DFT results

| crystal | symmetry | case | theory | remark | highest zone-center phonon frequency [cm-1] | experimental value |
|---|---|---|---|---|---|---|
| ZnAuPtSr | R3m | - | PBEsol | without LO-TO splitting | 200 | - |
| LaAg5Ba2Se5S | Cm | +1% equibiaxial strain in (010), other strain components zero | r2SCAN | without LO-TO splitting | 223 | - |
| LiMgSr2 | P4mm | - | PET-OMAD-S (machine-learned potential) | without LO-TO splitting | 251 | - |
| rutile TiO2 | P42/mnm | - | PBEsol | without LO-TO splitting | 795 | highest zone-centre phonon = 828 cm⁻¹ (300 K, polarised Raman) |
| tarapacaite (CrK2O4) | - | - | r2SCANh | without LO-TO splitting | 995 | - |
| CuMgBa | P-6m2 | - | r2SCAN | without LO-TO splitting | 205 | - |
| KPrP4O12 | P21 | - | r2SCAN | without LO-TO splitting | 1326 | - |
| B4P3N | Imm2 | +3% equibiaxial strain in (010), other strain components zero | r2SCAN+rVV10 | without LO-TO splitting | 1030 | - |
| In5Ni4Fe | P4/mmm | - | MACE-MPA-0 (machine-learned potential) | without LO-TO splitting | 170 | - |
| corundum V2O3 | R-3c | -1% (11-20) biaxial strain | PET-OMat-S (machine-learned potential) | doubtful: it relaxed to a cell whose proportions differ from the given one's by over 8%; without LO-TO splitting | 666 | - |
| Mg2NBr | R-3m | - | LDA | without LO-TO splitting | 449 | - |
| InGa2B2Bi5 | R3m | - | PBEsol | without LO-TO splitting | 455 | - |